Reported measurements

Task: give the experimental result for CeFe4Al8 (CeMn4Al8 type, I4/mmm, Z = 2, X-ray diffraction).
Answer: volume of the conventional unit cell 391.5 Å³

Q: What volume of the conventional unit cell has been measured for Ca2NiN2 (I4/mmm, Z = 2, powder XRD)?
A: 155.6 Å³.

Task: give the experimental result for Mn2CoSn (F-43m, Z = 4, polycrystal, powder XRD).
Answer: volume of the conventional unit cell 222.4 Å³

Task: give the experimental result for NiBe (CsCl type, Pm-3m, 2 atoms per cell).
Answer: volume of the conventional unit cell 18.01 Å³

Q: What volume of the conventional unit cell has been measured for LiCaBi (Pnma, Z = 4)?
A: 306.8 Å³.

Task: give the experimental result for SnTe (Fm-3m, 8 atoms per cell, powder XRD).
Answer: volume of the conventional unit cell 250.6 Å³

Q: What volume of the conventional unit cell has been measured for C4H7NO (P-1, Z = 2, 296 K, diffraction)?
A: 224.7 Å³.

Q: What volume of the conventional unit cell has been measured for C6H4ON2Cl2 (C2/c, 120 atoms per cell, 298 K, diffraction)?
A: 1476 Å³.

Q: What volume of the conventional unit cell has been measured for VCo3 (P63/mmc, 24 atoms per cell, diffraction)?
A: 269.1 Å³.

Q: What volume of the conventional unit cell has been measured for Ba3ZnRu2O9 (P63/mmc, Z = 2, neutron powder diffraction at 5 or 2 K)?
A: 405.4 Å³.

Task: give the experimental result for Bi2O3 (P21/c, Z = 4, diffraction).
Answer: volume of the conventional unit cell 330.2 Å³

Task: give the experimental result for K2UPd3S6 (Fmmm, Z = 8, 89 K, diffraction).
Answer: volume of the conventional unit cell 2260 Å³

Q: What volume of the conventional unit cell has been measured for PbVO3Cl (Pnma, 24 atoms per cell, single crystal, 153 K, single-crystal X-ray diffraction)?
A: 380 Å³.

Task: give the experimental result for Co2NbAl (Fm-3m, Z = 4).
Answer: volume of the conventional unit cell 209.1 Å³

Task: give the experimental result for Ni3W3C (E9_3, Fd-3m, 112 atoms per cell).
Answer: volume of the conventional unit cell 1386 Å³

Task: give the experimental result for C9H7NS2 (P21/c, 76 atoms per cell, 295 K, diffraction).
Answer: volume of the conventional unit cell 857.5 Å³

Task: give the experimental result for K9U6BiO24 (Pm-3m, Z = 1, diffraction).
Answer: volume of the conventional unit cell 643 Å³

Task: give the experimental result for YbFCl (PbFCl type (matlockite), P4/nmm, Z = 2).
Answer: volume of the conventional unit cell 105.9 Å³

Task: give the experimental result for As2O3 (Fd-3m, Z = 16, diffraction).
Answer: volume of the conventional unit cell 1358 Å³

Task: give the experimental result for Ce2Fe17N3 (R-3m, hexagonal axes, 66 atoms per cell).
Answer: volume of the conventional unit cell 834.9 Å³

Task: give the experimental result for C4H7ClINO (P-1, 30 atoms per cell, 110 K, diffraction).
Answer: volume of the conventional unit cell 361.6 Å³

Task: give the experimental result for LiCu2Sn (ReB3 type superstructure, P63/mmc, Z = 2, X-ray powder diffraction).
Answer: volume of the conventional unit cell 122.5 Å³

Q: What volume of the conventional unit cell has been measured for MgO (Fm-3m, Z = 4)?
A: 74.94 Å³.

Task: give the experimental result for CsI (Pm-3m, Z = 1, 298 K).
Answer: volume of the conventional unit cell 95.44 Å³